## hexagonal ytterbia
r2SCAN results
V/N: 12.8 A^3/atom
measured: Yb2O3 (Ia-3): volume 14.18 Å³/atom (diffraction)

## rutile GeO2 (P42/mnm), at 4 GPa
PBEsol results
V/N: 9.3 A^3/atom
measured: GeO2 (P42/mnm) at ambient pressure: volume 9.23 Å³/atom (diffraction)

## CeZr$_2$GeO$_8$ (I$\bar{4}$2m, #121)
r2SCAN results
V/N: 11.8 A^3/atom

## CoPtS$_2$Br$_2$ (R$\bar{3}$m, #166)
r2SCAN+rVV10 results
V/N: 21.5 A^3/atom

## Ni$_2$RuAl$_3$ (P$\bar{3}$m1, #164)
LDA results
V/N: 11.9 A^3/atom

## HfNb2CN2 (P-3m1)
r2SCAN results
V/N: 11.3 A^3/atom

## Be$_2$Al$_2$Se$_5$ (C2, #5)
r2SCAN+rVV10 results
V/N: 21.0 A^3/atom

## shandite-type Ni$_3$Sn$_2$S$_2$, ε_[0001] = -2.4%, uniaxial
r2SCAN results
V/N: 16.2 A^3/atom
measured: unstrained Ni3Sn2S2 (R-3m): volume 16.19 Å³/atom (diffraction)

## Ba$_2$MgMoO$_6$ (Fm$\bar{3}$m, #225)
r2SCAN results
V/N: 13.3 A^3/atom

## CsSnBi (Imm2, #44)
r2SCAN+rVV10 results
V/N: 41.8 A^3/atom

## ThRu$_3$Si$_2$ (P6/mmm, #191)
r2SCAN results
V/N: 16.4 A^3/atom

## CaNiRh (P4$_1$22, #91)
r2SCAN results
V/N: 16.2 A^3/atom